Simulation summary

With PBEsol+DMFT, we obtain for Ni3Pt4W2 (C2/m) a Sommerfeld constant of 11.268 mJ/(mol K²).

With PBEsol+DMFT, we obtain for Ti3TaTl2C2 (P3m1) (at 3 GPa) a Sommerfeld constant of 7.792 mJ/(mol K²).

Calculations on Li3Ni12Co (P4/mmm) with PBEsol+DMFT yield a Sommerfeld constant of 222.1 mJ/(mol K²).

With PBEsol+DMFT, we obtain for the (001) face of NiSrGe2 (Cmcm) (4.2 Å thin film) a Sommerfeld constant of 8.940 mJ/(mol K²).

Calculations on V3Co4Zn (R-3m) with PBEsol+DMFT yield a Sommerfeld constant of 77.200 mJ/(mol K²).

With PBEsol+DMFT, we obtain for Sr2Mo2CP2 (C2/m) a Sommerfeld constant of 15.911 mJ/(mol K²).

Calculations on Co4Ni (Immm) (-1% biaxial strain in the (100) plane) with PBEsol+DMFT yield a Sommerfeld constant of 63.65 mJ/(mol K²).

With PBEsol+DMFT, we obtain for Co2CsP2 (I4/mmm) (+1.6% strain along the [001] axis, no transverse cell relaxation) a Sommerfeld constant of 6.935 mJ/(mol K²).

With PBEsol+DMFT, we obtain for Fe4YGe2 (P4_2/mnm) a Sommerfeld constant of 64.869 mJ/(mol K²).

With PBEsol+DMFT, we obtain for Co2AgCu2 (R-3m) a Sommerfeld constant of 75.65 mJ/(mol K²).

Calculations on WTi2P2 (P4/mbm) with PBEsol+DMFT yield a Sommerfeld constant of 7.810 mJ/(mol K²).

Calculations on CoAgSb2 (P-3m1) with PBEsol+DMFT yield a Sommerfeld constant of 8.280 mJ/(mol K²).

With PBEsol+DMFT, we obtain for MnSTe (F-43m) a Sommerfeld constant of 1.326 mJ/(mol K²).

With PBEsol+DMFT, we obtain for Co2LuGe2 (I4/mmm) a Sommerfeld constant of 8.555 mJ/(mol K²).

With PBEsol+DMFT, we obtain for FeSi-type chromium monogermanide (CrGe) a Sommerfeld constant of 13.300 mJ/(mol K²).

Calculations on CuCoTi (I4mm) (P = 5 GPa) with PBEsol+DMFT yield a Sommerfeld constant of 11.787 mJ/(mol K²).

With PBEsol+DMFT, we obtain for RuTa3 (Fm-3m) a Sommerfeld constant of 5.408 mJ/(mol K²).

Experimentally, Cr2B (Fddd) has a Sommerfeld coefficient of 11.1 mJ/(mol K²) (from 2 to 10 K, from the heat capacity, on a polycrystal). Calculations on dichromium boride (Cr2B) (Fddd) with PBEsol+DMFT yield a Sommerfeld constant of 8.331 mJ/(mol K²).

Calculations on HfNbTa2C4 (P2/m) with PBEsol+DMFT yield a Sommerfeld constant of 5.888 mJ/(mol K²).

With PBEsol+DMFT, we obtain for Pt4Zn3Nb (I4/mmm) a Sommerfeld constant of 14.200 mJ/(mol K²).

With PBEsol+DMFT, we obtain for Ni3Pt2Pd3 (R3m) a Sommerfeld constant of 73.424 mJ/(mol K²).

With PBEsol+DMFT, we obtain for Ag6Cu2Ti (Immm) a Sommerfeld constant of 28.557 mJ/(mol K²).

With PBEsol+DMFT, we obtain for AgNiCo8 (P3m1) a Sommerfeld constant of 147.1 mJ/(mol K²).

With PBEsol+DMFT, we obtain for the (010) surface of MgCoAs (Pnma) (9.8 Å film) a Sommerfeld constant of 9.561 mJ/(mol K²).

Calculations on Zn3Mo (P4/mmm) with PBEsol+DMFT yield a Sommerfeld constant of 5.308 mJ/(mol K²).

Calculations on TiGa2 (Cmmm) (-2.4% uniaxial strain along [010]) with PBEsol+DMFT yield a Sommerfeld constant of 2.976 mJ/(mol K²).

With PBEsol+DMFT, we obtain for Ni2TaZr3 (Fmm2) a Sommerfeld constant of 12.762 mJ/(mol K²).

Calculations on NaRhCl6 (R-3) with PBEsol+DMFT yield a Sommerfeld constant of 20.304 mJ/(mol K²).

Calculations on Al3V2 (C2/m) with PBEsol+DMFT yield a Sommerfeld constant of 5.545 mJ/(mol K²).

With PBEsol+DMFT, we obtain for Co4Rh (I4/m) a Sommerfeld constant of 65.65 mJ/(mol K²).

With PBEsol+DMFT, we obtain for RhIr3Ca2 (R-3m) a Sommerfeld constant of 15.090 mJ/(mol K²).

With PBEsol+DMFT, we obtain for MnMo7 (P4/mmm) (+1.6% biaxial strain in the (100) plane) a Sommerfeld constant of 31.752 mJ/(mol K²).